Calculated properties

With r2SCAN+rVV10, we obtain for Ba<sub>2</sub>Pd<sub>2</sub>Bi (Immm, No. 71) a theoretical band gap of 0.00 eV.

With rVV10, we obtain for fluorine (P6<sub>3</sub>/m, No. 176) (at 4 GPa) a lowest zone-centre optic mode frequency (negative when imaginary) of -98.90 cm⁻¹.

Calculations on a neutral B monovacancy (VB) in LaB<sub>2</sub>C<sub>2</sub> (P4/mbm, No. 127) (B-rich) with r²SCAN yield a formation energy without structural relaxation of 4.76 eV.

With r2SCAN+U, we obtain for MnGaRuO<sub>6</sub> (P4<sub>2</sub>nm, No. 102) a d<sub>NN</sub>(Mn–O) of 1.88 angstrom, a d<sub>NN</sub>(Ru–O) of 1.93 angstrom and a d<sub>NN</sub>(Ga–O) of 1.94 angstrom.

Calculations on HfTi<sub>2</sub>Pd<sub>2</sub> (I4/mmm, No. 139) with r²SCAN yield a worst-axis ρ<sub>0λ</sub> of 25.4 ×10⁻¹⁶ Ω m² and a current spin polarization of 1 %.

With PET-OMAD-S+D3(BJ) (machine-learned potential), we obtain for H2TeNF5 (P2_1, no. 4) a V/N of 12.7 A^3/atom. In the lab, it shows a volume of 12.69 Å³/atom (160 K, diffraction).

With r²SCAN, we obtain for SrYGe<sub>3</sub> (Cmcm, No. 63) an imaginary part of the dielectric constant due to interband transitions at 0.5 eV of 25, an imaginary part of the dielectric constant due to interband transitions at 0.75 eV of 28, an imaginary part of the dielectric constant due to interband transitions at 1 eV of 28, an imaginary part of the dielectric constant due to interband transitions at 1.25 eV of 23, an imaginary part of the dielectric constant due to interband transitions at 1.5 eV of 21 and an imaginary part of the dielectric constant due to interband transitions at 2 eV of 15.

Calculations on AgCuPdO<sub>4</sub> (Imma, No. 74) with r²SCAN yield a volume scaling exponent of the magnetic moment of 1.68 and a hydrostatic bulk modulus of 138 GPa.

With r²SCAN, we obtain for HfRh on an AlGaN<sub>2</sub>(000-1) substrate a specific interfacial energy of 0.62 J m⁻².

Calculations on the 193Ir Mössbauer spectrum of Ti2V2Ir (I4/mmm) with r²SCAN yield an Ir isomer shift relative to Ir metal of 1.36 mm/s.

With r²SCAN, we obtain for hafnium monosilicide (Cmcm, No. 63) (on the lattice of TiSi) a mean NN distance of 2.444 angstrom and a mean bond length between the Hf site and its 7 nearest neighbours of 2.633 angstrom.

Calculations on a Ca monovacancy (VCa) in Ca<sub>5</sub>Bi<sub>3</sub>F (I4/mcm, No. 140) (site 16l at 0.15 0.65 0.14, in the growth that favours it most) with r2SCAN+rVV10 with HSE06 band edges (remark: further charges may be stable) yield an E<sub>f</sub>(q = -1, E<sub>F</sub> = E<sub>VBM</sub>) of 0.87 eV and an E<sub>f</sub>(q = -2, E<sub>F</sub> = E<sub>VBM</sub>) of 1.02 eV.

Calculations on In2Zn2CsF7 (R32, no. 155) with r²SCAN yield a cesium electric field gradient (V<sub>zz</sub>) of 5.67 ×10²¹ V/m², an electric field gradient asymmetry η at the cesium nucleus of 0.00, a Cs NQCC (absolute value) of 0.471 MHz, a maximum cesium nuclear quadrupole resonance (NQR) frequency of 0.101 MHz, a zinc electric field gradient (V<sub>zz</sub>) of 3.83 ×10²¹ V/m² and an electric field gradient asymmetry η at the zinc nucleus of 0.00.

With BEEF-vdW, we obtain for Au<sub>2</sub>CuAgIn<sub>8</sub> (I4/mmm, No. 139) a V/N of 25.5 A^3/atom.

Calculations on Ti<sub>2</sub>Fe<sub>2</sub>Co<sub>2</sub>InGa (P-4m2, No. 115) with r²SCAN yield a T<sub>N</sub> of 709 K, a MFA critical temperature T<sub>c</sub> of 854 K, a Curie–Weiss θ of -71 K, a bandwidth of spin-wave excitations of 635 meV and a speed of the fastest magnons of 100 km s⁻¹.

Calculations on CaPbSiO<sub>5</sub> (C2/c, No. 15) with r²SCAN yield an average volume of calcium atoms by Bader partitioning of 12.5 Å^3, an average volume of lead atoms by Bader partitioning of 13.3 Å^3, an average volume of silicon atoms by Bader partitioning of 2.9 Å^3 and an average volume of oxygen atoms by Bader partitioning of 15.1 Å^3.

Calculations on Ba<sub>2</sub>Br<sub>5</sub> (Ibam, No. 72) (-2.25% biaxial strain in the (001) plane, other dimensions held) with GGA-PBEsol yield a lowest zone-centre optic mode frequency (negative when imaginary) of 48.54 cm⁻¹.

With r²SCAN, we obtain for Mg<sub>2</sub>HfSn (P4/mmm, No. 123) a Hf 5d orbital occupancy per atom of 3.7, a Hf 5d-band center vs. E<sub>F</sub> (occupied states) of -1.97 eV, a Sn 5s orbital occupancy per atom of 1.5, a Sn 5s-band center vs. E<sub>F</sub> (occupied states) of -8.33 eV, a Sn 5p orbital occupancy per atom of 3.6 and a Sn 5p-band center vs. E<sub>F</sub> (occupied states) of -3.38 eV.

With PET-OMat-S+D3(BJ) (machine-learned potential), we obtain for Pt<sub>4</sub>Ag<sub>2</sub>Se<sub>5</sub>S (Cm, No. 8) a polycrystalline transverse sound velocity of 1.585 km s⁻¹ and a Debye characteristic temperature from elastic data of 196.9 K.

With r2SCAN+rVV10, we obtain for a Ca<sub>10</sub>Bi<sub>4</sub>O<sub>3</sub>(001) slab (I4/mmm, No. 139) (O termination above 2 Ca) an electron work function of 3.56 eV.

With r2SCAN+rVV10, we obtain for C14H13Cl2NO3 (P-1) an electron effective mass for density of states calculations of 8.4 m0, an effective density of states for electrons at T = 300 K of 6.1e+20 cm⁻³, an energy separation to the next conduction band of 0.00 eV, a m<sub>h</sub> of 16 m0, a valence band DOS mass of 10 m0 and an effective density of states for holes at T = 300 K of 8.3e+20 cm⁻³.

Calculations on AlMo (C2/m, No. 12) with SCAN+rVV10 yield a D(E) averaged from about 0.4 eV below to about 0.4 eV above E<sub>F</sub> of 0.559 states/eV per atom.

With r2SCAN+rVV10, we obtain for C<sub>10</sub>H<sub>14</sub>CdN<sub>4</sub>O<sub>4</sub> (P-1, No. 2) a B<sub>0</sub> of 14 GPa.

Calculations on NaInTe<sub>2</sub> (I4/mcm, No. 140) with QSGW yield a QSGW direct band gap of 2.19 eV.

With r2SCAN+rVV10 shifted to the HSE06 gap, we obtain for Ba<sub>2</sub>Cu<sub>2</sub>Se<sub>2</sub>S (C2/m, No. 12) a zero-frequency electronic refractive index of 2.60, an optical permittivity ε<sub>opt</sub> of 6.77, a RI at 589 nm of 2.95, a long-wavelength refractive-index anisotropy of 0.121, a Δn at 589 nm of 0.340 and a direct absorption edge (α = 1 μm⁻¹) of 2.15 eV.

Calculations on SrAuO<sub>2</sub> (C2/m, No. 12) (at 300 K) with r²SCAN yield a phonon frequency at 50% of cumulative κ<sub>lat</sub> (grain size 100 nm) of 68 cm⁻¹ and a phonon frequency at 90% of cumulative κ<sub>lat</sub> (grain size 100 nm) of 284 cm⁻¹.

With r2SCAN+rVV10, we obtain for Na(H<sub>2</sub>)(SH) (Pmc2<sub>1</sub>, No. 26) a S NQCC (absolute value) of 30.9 MHz and a maximum sulfur nuclear quadrupole resonance (NQR) frequency of 15.5 MHz.

Calculations on Y<sub>2</sub>FeNiC (P4/mmm, No. 123) with HSE yield a theoretical band gap of 0.00 eV.

Calculations on ThNi<sub>2</sub>(10-10) [P6/mmm] deposited on SrRuO<sub>3</sub>(010) [Pnma] with r2SCAN+rVV10 yield a work of separation of 5.88 J m⁻², a shortest nearest-neighbor distance across the interface of 2.21 angstrom and a work function difference (film minus the substrate) of -1.68 eV.

Calculations on a Co<sub>3</sub>Al<sub>4</sub>(0001) slab (R-3m, No. 166) (19.2 Å film) with EAM (force field) yield a γ<sub>surf</sub> of 1.98 J m⁻².

With r²SCAN, we obtain for AgHg<sub>2</sub>InSe<sub>4</sub> (Cm, No. 8) a density ρ of 6.78 g/cm3, an E<sub>compound</sub> − E<sub>competing</sub> phases of 21 meV per atom and a cohesive energy (E<sub>coh</sub>) of 2.42 eV/atom.

With r²SCAN, we obtain for Ti<sub>5</sub>MoBi<sub>2</sub> (I4/mmm, No. 139) a worst-axis ρ<sub>0λ</sub> of 17.6 ×10⁻¹⁶ Ω m².